DFT results

| Crystal | Symmetry | System | Method | Volume [Å³/atom] | experiment |
|---|---|---|---|---|---|
| W3FeS4 | P-1 | - | GGA-PBEsol | 16.1 | - |
| PdPtCu2 | P4/mmm | - | r²SCAN | 13.3 | - |
| Y₃InS₆ | Cmc2₁ | - | GGA-PBEsol | 22.8 | - |
| Ta₃GeAs₅ | C2 | - | GGA-PBEsol | 16.3 | - |
| defect chalcopyrite zinc indium selenide | - | - | r2SCAN+rVV10 | 26.8 | volume 26.60 Å³/atom (diffraction) |
| tin(IV) selenide (SnSe₂) | R3̄m | - | DFT-LDA | 24.8 | SnSe2 (P-3m1): volume 25.73 Å³/atom (diffraction) |
| BaMn2P2 | I4/mmm | - | r²SCAN | 21.3 | volume 21.29 Å³/atom (diffraction) |
| lead(II) sulfide (PbS) | Pm3̄m | P = 1.5 GPa | PBEsol+D3 | 22.0 | PbS (Fm-3m) at ambient pressure: volume 26.06 Å³/atom (250 K, diffraction) |
| Cu₂TlAlS₄ | I4̄ | - | HSEsol | 19.7 | - |
| Hf₃RhAu₂Al₃ | P6̄2m | - | r²SCAN | 17.7 | - |
| ZnGaCrO₄ | Imma | - | r2SCAN+U | 10.3 | - |
| rhombohedral Dy₂Zn₁₇ | - | - | r²SCAN | 15.4 | volume 16.04 Å³/atom (diffraction) |
| CuMgAuO₄ | Imma | - | r2SCAN+U | 13.3 | - |
| ScTi2Te4 | C2/m | - | r2SCAN+rVV10 | 26.2 | - |
| YRhO₃ | R3̄ | - | r²SCAN | 12.5 | - |
| MgInGaO₄ | Imma | - | r²SCAN | 11.3 | - |
| MgPt₅Ga | P4/mmm | - | r²SCAN | 15.9 | - |
| MgPb₃SnS₅ | R3m | - | r²SCAN | 24.4 | - |
| Zr2PdSi2 | Immm | - | r2SCAN+rVV10 | 16.9 | - |
| ordered Hf₁.₅Zr₀.₅Ge | Fmm2 | - | r²SCAN | 19.4 | - |
| TiV₂O₇ | Pa3̄ | - | r²SCAN | 15.7 | - |
| ScHf2N3 | Immm | - | GGA-PBEsol | 11.3 | - |
| Ac₂GaVO₆ | I4/m | - | HSE | 12.4 | - |
| Y₂Pd₂In | P4/mbm | - | GGA-PBEsol | 21.3 | - |